First-principles data

formula, symmetry, system, theory, result, experimental value
LaSb2, Cmce, -, r²SCAN+rVV10, formation enthalpy -1.04 eV/atom, "formation enthalpy = -276 kJ/mol (300 K, direct-reaction isoperibol calorimetry)"
BaMg4Sb2Te2, R-3m, -, r2SCAN, lightest principal electron mass 0.32 m0; electron effective mass in the heaviest direction 1.13 m0; electron DOS mass 1.33 m0; energy separation to the next conduction band at the CBM 0.36 eV; closest approach in energy of the next band to the lowest conduction band in the vicinity of the CBM 0.02 eV; hole effective mass in the lightest direction 0.79 m0, -
C3Ta2Zr, I4/mmm, on the lattice of Hf2ZrC3, PBEsol, calculated band gap 0.00 eV, -
tolbachite (Cl2Cu), C2/m, -, r²SCAN+rVV10, ρ 3.51 g/cm3; energy relative to competing phases -159 meV per atom; crystal binding energy relative to isolated atoms 3.06 eV/atom, "density = 3.4 g/cm³ (tolbachite), cohesive energy = 192.4 kcal/mol (298 K)"
Cs3I2NO3, P321, -, r²SCAN+rVV10, net magnetization 0.00 μB per atom, -
AuSn3, Pm-3m, -, PBE, mean atomic volume 25.0 Å^3/atom, -
B2 AuMg, -, -0.8% uniaxial strain along [001], vdW-DF-cx, basal-plane ρλ 8.789 10⁻¹⁶ Ω m²; ρλ figure of merit for c-axis transport 8.765 10⁻¹⁶ Ω m²; E_strained − E_unstrained -0.231 meV per atom; longitudinal stress in uniaxial tension (+) or compression (−) 0.204 GPa, -
Al2Mo3Ti3, R32, -, EAM (force field), wavenumber of the lowest-lying optical phonon at the Brillouin zone centre (negative if imaginary) 125.2 1/cm, -
Pb2MgTeO6, R-3, -, r2SCAN, electron effective mass m* 0.63 m0, -
Ni4P2Y, P42/mnm, -, "PBEsol+DMFT at 600 K with a fixed double counting, paramagnetic", energy gap from paramagnetic DMFT 0.0 eV; mass renormalisation factor within DMFT 1.4; DMFT Sommerfeld coefficient per mole of formula units 13.7 mJ/(mol K²); highest DMFT-calculated instantaneous local moment along the quantization axis 1.01 μB; largest screened local moment along one axis from paramagnetic DMFT 0.1 μB, -
rock-salt HfN, Fm-3m, at 5 GPa, r2SCAN, mean atomic volume 11.4 Å^3/atom, HfN (Fm-3m) at ambient pressure: volume = 11.53 Å³/atom (diffraction)
Al2SnAs2, Pnma, -, HSE06+D3, formation enthalpy -0.34 eV/atom, -
HfNF, P213, -, r2SCAN, ρ 9.50 g/cm3; crystal binding energy relative to isolated atoms 6.61 eV/atom, -
CsFeO2, Pca21, -, HSE06, net magnetization 0.00 μB per atom, -
LaSr, P4/mmm, -, PET-OMAD-S (machine-learned potential), G_VRH 7.58 GPa; aggregate Young's modulus Y (VRH) 19.98 GPa; Γ-point frequency of the computational cell's topmost phonon branch 128.7 1/cm; ν_VRH 0.318; aggregate compressional wave velocity V_P 2.496 km/s; shear sound speed (polycrystalline) 1.291 km/s, -
B2CoF2O3, Cm, -, r²SCAN+rVV10, ρ 3.60 g/cm3; energy relative to competing phases 7 meV per atom; crystal binding energy relative to isolated atoms 5.94 eV/atom, -